Crystal  Symmetry  System  Functional  Remark  Magnetic moment [Bohr magnetons per atom]  observed
MoPt6Ga  P4/mmm  -  r2SCAN  -  0.15  -
PbMn3(PO4)3  Imma  -  r²SCAN+U  -  0.00  -
Br4 F2 Rb2 V1  I4/mmm  -  LDA+U  -  0.11  -
Co1 La1 Zn3  Pm-3m  at 5 GPa  r2SCAN  -  0.16  -
rhombohedral Y2Fe17  R-3m  -  r2SCAN  -  2.26  saturation moment per atom 1.768 μB (powder, 4.2 K, vibrating sample magnetometer)
O8 Rb1 S2 Yb1  P2/c  -  r2SCAN  -  0.08  -
Li2 O6 Pu1 Sc1  R3  -  r2SCAN  -  0.00  -
Au2 N5 Ti6  P4/mmm  -  r2SCAN  the magnetic order is undecided  0.00  -
Cl2 Cs1 Hg2  P4/mmm  -  r²SCAN+rVV10  -  0.00  -
Ba1 Fe1 P2 Rh1  I-4m2  -  r2SCAN  -  0.00  -
Ga2 N1 Ni1 Ti3  Fd-3m  -  r2SCAN  -  0.00  -
C10H13CuN3O7  P-1  -  r²SCAN+rVV10  -  0.03  -
Co13 Ir2  P-1  -  r2SCAN  -  1.75  -
Cu2 Mn1 Sn1 Te4  I-42m  -  r²SCAN+rVV10  -  0.00  -
Fe2SiS4  Pnma  -  r2SCAN  -  0.00  -
Sc3MoO6  R-3  -  r²SCAN+U  -  0.00  -
Rb2CuCl4  Cmce  -  vdW-DF2  -  0.14  -
La2Co7  R-3m  -  r2SCAN  -  1.07  La2Co7 (P63/mmc): saturation moment per atom 0.733 μB
F6 Sn1 Zr1  R-3  -  r2SCAN  -  0.00  -
Bi2 In1 Te3  C2/m  -  r²SCAN+rVV10  -  0.00  -
CoIr  P-6m2  -  r2SCAN  -  1.30  -
B6 Mn5  Cmmm  -  PBEsol  -  0.48  -
La3 O1 S3  Pnma  -  r2SCAN  -  0.00  -
F9 Ir2 Pd1  P321  -  r2SCAN  -  0.25  -
MoRhSi2  P21  -  r2SCAN  -  0.00  -
Fe1 Ni2 Se3  P2_1/m  -  r²SCAN+rVV10  -  0.41  -
Re2O4Cl5  P-1  -  r²SCAN+rVV10  -  0.00  -
Cu1 La4 O10 Pt1 Ra2  Cmmm  -  r2SCAN  -  0.06  -
Mn6 Nb1 W1  P4/mmm  -  r2SCAN  -  0.37  -
Hf3 Mn1 Pd12  P4/mmm  +4.5% shear deformation between [001] and [110]  r2SCAN  -  0.28  -
Hf1 P2 S6  Fdd2  -  HSE06  -  0.00  -
Mo2 O7 Y2  Fd-3m  under uniaxial strain of +1.6% in the [001] direction, other dimensions fixed  r2SCAN  -  0.36  -